When monoclinic InZnPd<sub>4</sub>Sc<sub>2</sub> in C2/m (C2/m site ordering) is calculated with PBEsol, the average volume per atom is 16.3 Å^3/atom. When hexagonal CaC<sub>6</sub> in P6<sub>3</sub>/mmc is calculated with r2SCAN, the average volume per atom is 10.3 Å^3/atom. We ran PET-OMAD-S (machine-learned potential) on orthorhombic HfSr<sub>2</sub>S<sub>4</sub> in Pbam and found that its average volume per atom is 24.1 Å^3/atom. When Nb3Se3S in P63/m is calculated with r2SCAN, the average volume per atom is 20.9 Å^3/atom. When KPdP in P21/c is calculated with r2SCAN+rVV10, the average volume per atom is 23.7 Å^3/atom. We ran HSE06 on Mg3HgZn4Se8 in P3m1 (-2% biaxial strain in the (0001) plane) and found that its average volume per atom is 24.4 Å^3/atom. We ran r2SCAN+U on orthorhombic Mn<sub>2</sub>CoO<sub>5</sub> in Imma and found that its average volume per atom is 10.6 Å^3/atom. We ran rMS-RPBEl on cubic Sc<sub>6</sub>BCSn<sub>2</sub> in Fm-3m and found that its average volume per atom is 19.7 Å^3/atom. When orthorhombic YBO<sub>2</sub>Se in Cmc2<sub>1</sub> is calculated with HSE06, the average volume per atom is 19.5 Å^3/atom. When chalcopyrite SnZnP<sub>2</sub> in I-42d (biaxially strained by +1% in the (001) plane) is calculated with PBEsol, the average volume per atom is 22.5 Å^3/atom. We ran r2SCAN on tetragonal AuK<sub>5</sub>F<sub>8</sub> in I-4 and found that its average volume per atom is 17.5 Å^3/atom. When hexagonal InLu<sub>2</sub> in P6<sub>3</sub>/mmc is calculated with SevenNet-0 (machine-learned potential), the average volume per atom is 26.6 Å^3/atom. We ran r2SCAN on Ru2PdAl3 in Cmmm and found that its average volume per atom is 13.4 Å^3/atom. We ran r2SCAN+rVV10 on triclinic VLi<sub>2</sub>F<sub>6</sub> in P-1 and found that its average volume per atom is 10.1 Å^3/atom. We ran r2SCAN+rVV10 on rhombohedral Sn<sub>2</sub>Rb<sub>2</sub>O<sub>3</sub> in R-3m and found that its average volume per atom is 22.7 Å^3/atom. In experiments on Sn2Rb2O3 (R-3m), the volume is 23.07 Å³/atom (diffraction). We ran r2SCAN on CuAu4Si in P4/mmm and found that its average volume per atom is 17.7 Å^3/atom. We ran r2SCAN on monoclinic Ra<sub>2</sub>CaB<sub>2</sub>O<sub>6</sub> in C2/m and found that its average volume per atom is 14.5 Å^3/atom. When orthorhombic ZnNi<sub>5</sub> in Cmmm is calculated with r2SCAN, the average volume per atom is 10.8 Å^3/atom. When triclinic C<sub>18</sub>H<sub>10</sub>Cl<sub>2</sub>O<sub>2</sub>S<sub>2</sub> in P-1 (pressure: 2 GPa) is calculated with PET-MAD-S 1.6+D3(BJ) (machine-learned potential), the average volume per atom is 9.9 Å^3/atom. When C18H10Cl2O2S2 (P-1) at ambient pressure is measured, the volume is 11.20 Å³/atom (130 K, diffraction). When VW3 in Pm-3n is calculated with r2SCAN, the average volume per atom is 15.4 Å^3/atom. When triclinic C<sub>11</sub>H<sub>9</sub>NO<sub>2</sub>Se in P-1 is calculated with r2SCAN+rVV10, the average volume per atom is 10.3 Å^3/atom. Measurements on it find a volume of 10.81 Å³/atom (123 K, diffraction). We ran r2SCAN on orthorhombic IrNiCoFe in Pmmm and found that its average volume per atom is 12.1 Å^3/atom. We ran r2SCAN on tau-boride Co<sub>21</sub>Hf<sub>2</sub>B<sub>6</sub> and found that its average volume per atom is 10.1 Å^3/atom. When Rh2VIn in P4/mmm is calculated with r2SCAN, the average volume per atom is 15.1 Å^3/atom. We ran r2SCAN on monoclinic AlCa<sub>2</sub>Ge<sub>2</sub> in C2/m and found that its average volume per atom is 23.0 Å^3/atom. We ran r2SCAN+rVV10 on monoclinic Sr<sub>6</sub>As<sub>2</sub>PSe in P2<sub>1</sub>/c and found that its average volume per atom is 33.7 Å^3/atom. When hexagonal Co<sub>2</sub>Fe<sub>3</sub>Y in P6/mmm is calculated with r2SCAN, the average volume per atom is 14.5 Å^3/atom. We ran LDA on tetragonal InPdIrSc in I-4m2 and found that its average volume per atom is 16.2 Å^3/atom. We ran PBEsol on Rb2N3I in P4/mbm and found that its average volume per atom is 25.7 Å^3/atom. When monoclinic In<sub>4</sub>Sc<sub>2</sub>Na<sub>3</sub>K<sub>3</sub>O<sub>12</sub> in C2/m is calculated with r2SCAN, the average volume per atom is 13.2 Å^3/atom. When tetragonal CoZr<sub>2</sub> in I4/mcm is calculated with r2SCAN, the average volume per atom is 18.6 Å^3/atom. In the lab, it shows a volume of 18.62 Å³/atom (diffraction). When B1 SmTe (valence configuration includes 4f) is calculated with LDA+U, the average volume per atom is 33.1 Å^3/atom.